Simulation summary

According to GW (G0W0 from r2SCAN), beta-Sb2O3 (start: r²SCAN) has a calculated band gap Eg of 3.50 eV. As measured, it has an optical gap of 3.3 eV (orthorhombic).

At the DFT-PBE level, RhS2 (Pa-3) shows a volume of 16.1 Å³/atom. In the lab, it shows a volume of 14.52 Å³/atom (diffraction).

At the r2SCAN+rVV10 level, ordered Cs0.5Rb0.5H (P4/mmm) shows a theoretical density of 3.75 g/cc, an E_compound − E_competing phases of 17 meV atom⁻¹ and an E_coh per atom of 1.84 eV/atom.

According to DFT-PBEsol, ZrNi2Si2 (I4/mmm) has a C33 of 293.7 GPa, a C44 of 103.7 GPa, a Poisson's ratio from the Hill-averaged bulk and shear moduli of 0.295, a speed of sound (longitudinal, polycrystalline) of 6.798 km s⁻¹, a polycrystalline transverse sound velocity of 3.668 km s⁻¹ and a θD from the mean sound velocity of 512.9 K.

According to PBEsol+DMFT at 600 K with a fixed double counting, FeGdC2 (Amm2) has a magnetic-ion contribution to the states at the poorer edge of the DMFT gap (0 if there is no gap or a wide band sets it) of 0.0 %.

According to DFT-r2SCAN, CoNa3O4 (Pmn21) has a theoretical density of 2.75 g/cc, an E_compound − E_competing phases of 54 meV atom⁻¹ and an E_coh per atom of 3.77 eV/atom.

At the DFT-r2SCAN level, Ba3Ge4 (C2/m) shows an enthalpy of formation of -0.65 eV/atom.

According to SevenNet-l3i5 (machine-learned potential), TaZrHf2N4 (I-4m2) has a polycrystalline shear modulus in the Voigt-Reuss-Hill approximation of 98.35 GPa, an E_Hill of 264.1 GPa, a C11 of 488.9 GPa, a C12 of 176.3 GPa, a C13 of 169.9 GPa and a C33 of 504.0 GPa.

At the isotropic Eliashberg theory in PBEsol level, BePdAs (F-43m) shows a Tc (isotropic Migdal–Eliashberg) of 7.0 K.

At the anisotropic Eliashberg theory in PBEsol level, Ga2Ru2LaH (P4/mmm) shows a superconducting critical temperature Tc (anisotropic Migdal–Eliashberg) of 16.4 K.

According to DFT (LDA), half-Heusler CoTiSb (F-43m) (+2.4% biaxial strain in the (001) plane) (remark: doubtful) has a me* of 2.40 m₀.

At the DFT-PBEsol level, gamma-AlTi (-0.8% uniaxial strain along [110]) shows an a-axis length of 2.791 Å, a cell length c of 4.042 Å, a theoretical density of 3.949 g/cc, an average nearest-neighbor distance of 2.791 Å, a shortest Ti nearest-neighbour distance of 2.791 Å and a longest center-to-vertex distance in the Ti coordination polyhedron of 2.832 Å. Measurements on AlTi (tetragonal P4/mmm) find a = 2.826, c = 4.074 Å (phase in multiphase Dy-doped Ti-Al alloy, XRD Rietveld refinement). Measurements on unstrained AlTi (γ, tetragonal, P4/mmm) find a density of 3.84 g/cm³.

According to r2SCAN+rVV10, WLiCsO4 (F-43m) has a bulk elastic modulus of 40 GPa.

At the r2SCAN with spin-orbit coupling level, Tl3AlF6 (I4/mmm) shows a spin splitting at the top of the valence band with the r2SCAN meta-GGA of 0.000 meV, a valence-band-edge Rashba constant calculated with r²SCAN of 0.00 eV Å, a CB-edge spin splitting Δc from r2SCAN of 0.000 meV, an αR (CBM, r2SCAN) of 0.00 eV Å and a valence-band-edge valley splitting calculated with r²SCAN of 0.000 meV.

At the DFT-PBEsol level, YScAl2N4 (R-3m) shows a volume of 10.5 Å³/atom.

According to DFT-r2SCAN, ordered Zr0.25Ti0.75N (P4/mmm) has a volume of 10.2 Å³/atom.

According to PET-OMAD-S (machine-learned potential), NiNbSi (F-43m) has a lowest zone-centre optic mode frequency (negative when imaginary) of 256.5 cm-1.

According to DFT-r2SCAN, AgCuTi2 (P3m1) has a volume of 16.1 Å³/atom.

At the DFT-r2SCAN level, GdBiO3 (P3m1) shows a max. atomic moment of 6.87 μB, a magnetic polarization J of 0.00 T and a ferromagnetic stabilization energy relative to the lowest competing magnetic order of -2 meV per magnetic atom.

According to DFT-PBE, NiCoFe2B2(110) (Fmm2) (5.4 Å film) has a DOS near EF (about ±0.2 eV) of 0.787 states/eV per atom, a degree of spin polarisation around EF of -51.50 % and a maximum site-projected spin moment of 2.778 μB.

According to DFT-r2SCAN, Ta2Sn2O7 (I41md) has an enthalpy of formation of -2.40 eV/atom.

According to PET-OMat-S (machine-learned potential), CoAuAl2 (Fm-3m) has a lowest zone-centre optic mode frequency (negative when imaginary) of 98.80 cm-1.

At the r2SCAN+rVV10 level, Sn2SbPS6 (Cmc21) shows an enthalpy of formation of -0.33 eV/atom.

According to r2SCAN+rVV10, galena (PbS) (Fm-3m) has a calculated band gap Eg of 0.59 eV. Experimentally, PbS (Fm-3m) has a band gap of 0.41 eV (direct).